First-principles data

formula & symmetry & system & functional & remark & result & experimental value \\
\hline
Pd & - & at 6 GPa & PBEsol & - & C44 87.09 GPa; Poisson's ratio ν_H in the Hill approximation 0.382; v_L (polycrystal) 5.031 km s⁻¹; aggregate shear-wave velocity V_S 2.196 km s⁻¹; Debye temperature Θ_D from the average sound velocity 305.3 K & Pd (Fm-3m) at ambient pressure: Poisson's ratio = 0.393 (polycrystal, 291 K, cast), longitudinal speed of sound = 4372 m/s (polycrystal, 293 K); Pd (fcc, Fm-3m) at ambient pressure: C44 = 71.73 GPa (single crystal, 300 K, adiabatic), transverse speed of sound = 1900 m/s, or 1.9 km/s, Debye temperature = 275 K (298 K, calorimetric) \\
CuSn & P63/mmc, #194 & keeping the AlCu lattice & PET-MAD-S 1.6 (machine-learned potential) & - & C44 56.85 GPa; Poisson's ratio ν_H in the Hill approximation 0.411; v_L (polycrystal) 5.984 km s⁻¹; aggregate shear-wave velocity V_S 2.320 km s⁻¹; Debye temperature Θ_D from the average sound velocity 330.6 K & - \\
bcc Cr & - & at 8 GPa & PBEsol & - & C44 109.7 GPa; Poisson's ratio ν_H in the Hill approximation 0.310; v_L (polycrystal) 7.945 km s⁻¹; aggregate shear-wave velocity V_S 4.171 km s⁻¹; Debye temperature Θ_D from the average sound velocity 627.9 K & Cr (Im-3m) at ambient pressure: longitudinal speed of sound = 6.65 km/s (isotropic), transverse speed of sound = 4.005 km/s (polycrystal, 293 K); Cr (bcc, Im-3m) at ambient pressure: C44 = 100 GPa, Poisson's ratio = 0.21, Debye temperature = 630 K \\
chalcopyrite GaCuSe2 & I-42d, #122 & - & PET-OMAD-S (machine-learned potential) & - & C44 38.38 GPa; Poisson's ratio ν_H in the Hill approximation 0.319; v_L (polycrystal) 4.289 km s⁻¹; aggregate shear-wave velocity V_S 2.209 km s⁻¹; Debye temperature Θ_D from the average sound velocity 264.9 K & Debye temperature = 280 K (chalcopyrite) \\
Pt & Fm-3m & - & vdW-DF2 & - & C44 45.53 GPa; Poisson's ratio ν_H in the Hill approximation 0.413; v_L (polycrystal) 3.369 km s⁻¹; aggregate shear-wave velocity V_S 1.296 km s⁻¹; Debye temperature Θ_D from the average sound velocity 168.6 K & C44 = 73.4 GPa (single crystal, 300 K, inelastic X-ray scattering), Poisson's ratio = 0.38 (fcc), longitudinal speed of sound = 3988 m/s (polycrystal, 293 K), transverse speed of sound = 1.67 km/s (298 K), Debye temperature = 230 K (fcc) \\
SnAgPd2 & P-6m2, #187 & - & PBEsol & - & C44 51.86 GPa; intraband plasma frequency ω_p (isotropic average) 5.788 eV; bare in-plane plasma frequency ω_p,ab 6.188 eV; Drude plasma energy ħω_p along the c axis 4.893 eV; directionally averaged resistivity–mean free path product 12.54 10⁻¹⁶ Ω m²; ρ_0λ within the basal plane 11.35 10⁻¹⁶ Ω m² & - \\
InScN2 & P-4m2, #115 & - & PET-OMAD-S (machine-learned potential) & - & C44 55.08 GPa; Poisson's ratio ν_H in the Hill approximation 0.357; v_L (polycrystal) 6.077 km s⁻¹; aggregate shear-wave velocity V_S 2.866 km s⁻¹; Debye temperature Θ_D from the average sound velocity 390.7 K & - \\
WTaGe4 & P4/mmm, #123 & - & PET-MAD-S 1.6 (machine-learned potential) & - & C44 157.6 GPa; Poisson's ratio ν_H in the Hill approximation 0.163; v_L (polycrystal) 5.340 km s⁻¹; aggregate shear-wave velocity V_S 3.390 km s⁻¹; Debye temperature Θ_D from the average sound velocity 445.2 K & - \\
TiHfN2 & P4/nmm, #129 & - & PET-MAD-S 1.6 (machine-learned potential) & - & C44 102.8 GPa; Poisson's ratio ν_H in the Hill approximation 0.247; v_L (polycrystal) 6.485 km s⁻¹; aggregate shear-wave velocity V_S 3.760 km s⁻¹; Debye temperature Θ_D from the average sound velocity 563.0 K & - \\
fcc Ir & Fm-3m & - & vdW-DF2 & - & C44 186.3 GPa; Poisson's ratio ν_H in the Hill approximation 0.260; v_L (polycrystal) 4.778 km s⁻¹; aggregate shear-wave velocity V_S 2.721 km s⁻¹; Debye temperature Θ_D from the average sound velocity 358.9 K & C44 = 270 GPa (0 K), Poisson's ratio = 0.26, longitudinal speed of sound = 5380 m/s (fcc, 293 K), transverse speed of sound = 3042 m/s (polycrystal, 293 K), Debye temperature = 425 K (fcc, 0 K) \\
Al2InSb2As & I-4m2, #119 & - & PET-OMat-S (machine-learned potential) & - & C44 33.70 GPa; Poisson's ratio ν_H in the Hill approximation 0.276; H_V (empirical estimate) 3.900 GPa; v_L (polycrystal) 4.291 km s⁻¹; aggregate shear-wave velocity V_S 2.385 km s⁻¹; Debye temperature Θ_D from the average sound velocity 255.4 K & - \\
CrLi2Se2 & P-4m2, #115 & - & MACE-MPA-0 (machine-learned potential) & - & C44 12.43 GPa; Poisson's ratio ν_H in the Hill approximation 0.281; v_L (polycrystal) 3.704 km s⁻¹; aggregate shear-wave velocity V_S 2.043 km s⁻¹; Debye temperature Θ_D from the average sound velocity 242.0 K & - \\
InN & Cmc21 & - & PET-OMAD-S (machine-learned potential) & - & C44 42.78 GPa; Poisson's ratio ν_H in the Hill approximation 0.333; v_L (polycrystal) 5.305 km s⁻¹; aggregate shear-wave velocity V_S 2.654 km s⁻¹; Debye temperature Θ_D from the average sound velocity 355.3 K & InN (P63mc): Debye temperature = 660 K (calorimetric, fit over narrow temperature range, heat capacity Debye fit) \\
Al2PtIr & P4/mmm, #123 & - & PET-OMat-S (machine-learned potential) & - & C44 85.25 GPa; Poisson's ratio ν_H in the Hill approximation 0.334; v_L (polycrystal) 4.831 km s⁻¹; aggregate shear-wave velocity V_S 2.413 km s⁻¹; Debye temperature Θ_D from the average sound velocity 332.3 K & - \\
CsCl-type AlRh & - & at 6 GPa & LDA & - & C44 135.9 GPa; Poisson's ratio ν_H in the Hill approximation 0.305; v_L (polycrystal) 6.862 km s⁻¹; aggregate shear-wave velocity V_S 3.638 km s⁻¹; Debye temperature Θ_D from the average sound velocity 521.2 K & - \\
AlNiRuTa & P4mm, #99 & - & SevenNet-0 (machine-learned potential) & doubtful: it relaxed to a cell whose proportions differ from the given one's by over 8% & C44 60.50 GPa; Poisson's ratio ν_H in the Hill approximation 0.355; v_L (polycrystal) 4.375 km s⁻¹; aggregate shear-wave velocity V_S 2.072 km s⁻¹; Debye temperature Θ_D from the average sound velocity 285.6 K & - \\